DFT results

- orthorhombic AlZnPSe (space group Pmn2$_{1}$, #31): r²SCAN V/N 21.9 Å3/atom
- orthorhombic InHgNb$_{4}$Ti$_{2}$ (space group Pmmm, #47): r²SCAN magnetization M 0.00 μB per atom
- trigonal ZrGaS$_{3}$ (space group P$\bar{3}$m1, #164): Boltzmann equation in r2SCAN+rVV10 κ$_{l}$,avg (300 K, phonon BTE, r2SCAN) 13.26 W/m·K, lattice contribution to the thermal conductivity along the least conducting axis at 300 K, calculated by solving the BTE with the r²SCAN functional 1.57 W/m·K, relative coherence contribution to the lattice thermal conductivity at 300 K (BTE, r2SCAN) 1 %, mode-averaged phonon linewidth normalized by frequency at 300 K in r2SCAN with van der Waals corrections 2.3 %, κ$_{lat}$ anisotropy (most conductive over least conductive direction) at T = 300 K in r2SCAN with a dispersion correction 12.2
- 4H-SiC (space group P63mc), +1% biaxial strain in the (0001) plane: HSE06@PBE calculated minimum direct energy gap 4.441 eV [measured: unstrained SiC (3C, F-43m): smallest direct gap 5.8 eV (X5v-X1c critical point transition, assigned with band calculation, reflectivity)]
- Pt (platinum), (001) in-plane biaxial strain of +1.5%: PBEsol density 21.38 g cm⁻³, mean distance to the closest neighbouring atom 2.761 Å, shortest Pt–X distance (X in the first shell) 2.761 Å, longest center-to-vertex distance in the Pt coordination polyhedron 2.812 Å, ε$_{zz}$ (z normal to the (001) plane) -2.198 % [measured: unstrained Pt (fcc, Fm-3m): density 21.4 g/cm³ (293 K)]
- hcp Cd (space group P63/mmc): PBE N(E) within ~0.2 eV of E$_{F}$ 0.255 states/eV per atom, mean Fermi speed 13.09 10⁵ m/s, free-carrier plasma energy averaged over all directions 7.766 eV, intraband plasma energy for polarisation parallel to the basal plane 7.656 eV, Drude ħω_p (c-axis component) 7.979 eV, ρ × λ (directional average) 12.39 10⁻¹⁶ Ω m²
- CaAuF7 (space group P-1), neutral F vacancy: r²SCAN vacancy formation energy of the most electronegative element 1.51 eV, M$_{tot}$(with vacancy) − M$_{tot}$(pristine) 1 μB
- GaSb, doped with 10^19.35 cm⁻³ Zn, grown at 625 °C with anion share 0.5 and 10^−2 bar of hydrogen, annealed at 450 °C: VASP (PBEsol) common logarithm of the number of holes per cubic centimeter 19.56, acceptor depth 0.0105 eV, log₁₀ of the concentration of compensating charges in cm⁻³ 14.42, dopant supersaturation -0.633 eV
- cubic In$_{2}$Zn (space group Fm$\bar{3}$m, #225): PBEsol lowest zone-centre optic mode frequency (negative when imaginary) 102.9 1/cm, total EPC strength λ 0.547, electronic mean free path ℓ at 300 K 11.42 nm
- monoclinic SnTiSr$_{2}$O$_{6}$ (space group P2$_{1}$/c, #14): HSE06 calculated bandgap 4.75 eV
- hexagonal CsVCl$_{3}$ (cesium trichlorovanadate(II)) (space group P6$_{3}$/mmc, #194): r2SCAN+U maximum local magnetic moment 2.46 μB, magnetization 0.00 T, energetic preference for ferromagnetism over the lowest-lying alternative ordering -106 meV per magnetic atom [measured: ordered moment 1.97 μB (for V, neutron diffraction)]
- Li2Pt2H3 (space group Pmmm): r²SCAN density 10.56 g cm⁻³, formation energy ΔE$_{cp}$ relative to the most competing phases 20 meV per atom, cohesive energy (E$_{coh}$) 3.54 eV/atom, total DOS at the Fermi energy 0.16 per eV per atom
- MoSSe, nanosheet, bilayer, parallel stacking, S over Se: PBE+D3(BJ) binding energy per unit area between the two layers 0.345 J m⁻²
- rhombohedral Ni$_{9}$Ca$_{5}$Si$_{4}$ (space group R$\bar{3}$m, #166): r²SCAN magnetization M 0.00 μB per atom
- hexagonal BiSrNa (space group P6$_{3}$/mmc, #194): r²SCAN density 5.26 g cm⁻³, formation energy ΔE$_{cp}$ relative to the most competing phases 72 meV per atom, cohesive energy (E$_{coh}$) 2.57 eV/atom, total DOS at the Fermi energy 0.01 per eV per atom
- B2 HfRu: LDA calculated bandgap 0.00 eV